{"compound": "silicon(IV) sulfide (SiS2)", "system": "2D sheet, bilayer, 180° twist, S above subsurface S", "method": "r²SCAN+D4", "calculated band gap [eV]": 1.72}
{"compound": "KCaAs", "space_group": "P4/nmm", "method": "DD-RSH-CAM", "calculated band gap [eV]": 2.32}
{"compound": "rhombohedral Cd3InAlS6", "space_group": "R3m", "method": "HSE06+D3(BJ)", "calculated band gap [eV]": 0.52}
{"compound": "orthorhombic SnPbSeTe", "space_group": "Pmm2", "method": "LDA", "calculated band gap [eV]": 0.00}
{"compound": "triclinic FeSc2TiO6", "space_group": "P1", "method": "HSE06", "calculated band gap [eV]": 2.63}
{"compound": "orthorhombic FeNiPt2", "space_group": "Cmmm", "method": "HSE06", "calculated band gap [eV]": 0.00}
{"compound": "rhombohedral Li2AgSbBr6", "space_group": "R3", "method": "r²SCAN+rVV10", "calculated band gap [eV]": 2.63}
{"compound": "Tl2BaSe2", "space_group": "R-3m", "method": "r²SCAN", "calculated band gap [eV]": 1.20}
{"compound": "monoclinic Rb2CaThTe4", "space_group": "P2/m", "method": "HSE06", "calculated band gap [eV]": 1.97}
{"compound": "tetragonal Ti5Ru4Zn", "space_group": "P4/mmm", "method": "r²SCAN", "calculated band gap [eV]": 0.00}
{"compound": "monoclinic niobium trisulphide (NbS3)", "space_group": "P21/m", "method": "HSE06", "calculated band gap [eV]": 0.00, "measured": "NbS3 (type II, P21/m): band gap = 0.38 eV (Peierls gap 2Δ of the charge-density-wave state)"}
{"compound": "tetragonal MgTl2SiSe4", "space_group": "I-42m", "system": "biaxially strained by +1% in the (001) plane", "method": "SCAN", "calculated band gap [eV]": 0.87}
{"compound": "triclinic AlPSSe3", "space_group": "P1", "method": "HSE06", "calculated band gap [eV]": 2.51}
{"compound": "monoclinic Na2ScTiO4", "space_group": "P2/m", "system": "biaxially strained by +2.4% in the (001) plane", "method": "HSE06", "calculated band gap [eV]": 2.28}
{"compound": "hexagonal Zr2Co3Al", "space_group": "P63/mmc", "system": "(10-10)-oriented surface, slab thickness = 13.1 Å", "method": "r²SCAN", "calculated band gap [eV]": 0.00}
{"compound": "monoclinic Ag3SnI2F6", "space_group": "C2/m", "method": "HSE06", "calculated band gap [eV]": 0.00}
{"compound": "tetragonal CdTi2Mo", "space_group": "P4/mmm", "method": "WC", "calculated band gap [eV]": 0.00}
{"compound": "C14H9ClN4O2", "space_group": "P21", "method": "HSE06", "calculated band gap [eV]": 3.01}
{"compound": "rhombohedral MgCaS2", "space_group": "R-3m", "method": "DD-PBE0", "calculated band gap [eV]": 4.20}
{"compound": "monoclinic Sb4SSe5", "space_group": "C2/m", "system": "biaxially strained by -3.6% in the (001) plane", "method": "HSE06", "calculated band gap [eV]": 0.00}
{"compound": "hexagonal molybdenum(III) iodide (MoI3)", "space_group": "P63/mcm", "method": "HSE06", "calculated band gap [eV]": 2.58}
{"compound": "monoclinic In3GaAl2As6", "space_group": "Cm", "method": "HSE06", "calculated band gap [eV]": 1.23}
{"compound": "orthorhombic WMoS4", "space_group": "Amm2", "method": "HSE06", "calculated band gap [eV]": 1.53, "measured": "WMoS4 (alloy, P63/mmc): band gap = 1.4 eV (photoluminescence at ambient conditions)"}
{"compound": "Hf2TaNbSi2", "space_group": "Pma2", "system": "1 + 1 superlattice", "method": "HSE06", "calculated band gap [eV]": 0.00}